[r2SCAN] alforsite (barium chlorophosphate): K = 66.2 GPa
[r2SCAN] Zr4AuZn3 [Pmm2, #25]: K = 116 GPa
[r²SCAN+rVV10] BaGeS2 [P21/c, #14]: K = 28.9 GPa
[r2SCAN] Bi3Mg2Nb3O14 [R-3m, #166]: K = 159 GPa
[r2SCAN] Bi4Ir6O19 [I23, #197]: K = 122 GPa
[r2SCAN] SrCaTi2O6 [Pmc21, #26]: K = 157 GPa
[r²SCAN+rVV10] NaSCN·2H2O [P-1, #2]: K = 18.6 GPa
[r2SCAN] AgP4N7 [Pmn21, #31]: K = 113 GPa
[r2SCAN] Y8PtAs3Se4 [R-3m]: K = 72.6 GPa
[r²SCAN+rVV10] NaSrSb [P-62m, #189]: K = 32.4 GPa
[r2SCAN] YPd6O8 [Fm-3m, #225]: K = 157 GPa
[r2SCAN] AuRh(SO4)2 [C2/m, #12]: K = 31.1 GPa
[r2SCAN] Au2S [Pn-3m]: K = 78.2 GPa; vs experiment: bulk modulus 16.4 GPa (cubic cuprite-type, powder, 300 K, diamond-anvil cell synchrotron XRD)
[r²SCAN+U] NiPtNbO6 [P42nm, #102]: K = 197 GPa
[r2SCAN] Bi2O2(SO4) [C2/c, #15]: K = 90.8 GPa
[r²SCAN+rVV10] hexagonal antiperovskite LiBa3N: K = 13.0 GPa
[r2SCAN] W6MoCr [Cmmm, #65]: K = 300 GPa